compound, space group, case, expt., functional, calculated band gap [eV]
SrYCuS3, P21/m, -, -, PBEsol, 0.6
ScW2, Fd-3m, -, -, r2SCAN, 0.0
MnCuGa, -, "(11-20) thin film, slab thickness of about 8 Å", -, HISS, 0.0
MgCdTe2, R3m, -, -, PBEsol, 1.3
Pd2GeO6, Pnnm, -, -, HSE06, 1.8
Rb2WCl4F2, C2/m, -, -, HSE06, 1.8
spinel CuRh2S4, Fd-3m, -, "band gap = 0 eV (a metal, no gap)", HSE06, 0.0
NaLiZnO2, P3m1, -, -, HSE06, 3.4
AsSe2, R-3m, with the lattice vectors of SbSe2, -, OFR2, 0.0
NCl, Fm-3m, -, -, HSE06, 0.0
YScIn2N4, I-4m2, -, -, HSE06, 2.1
HfZr3S6(010) slab, C2/m, 16.0 Å thick layer, -, HSE06, 0.0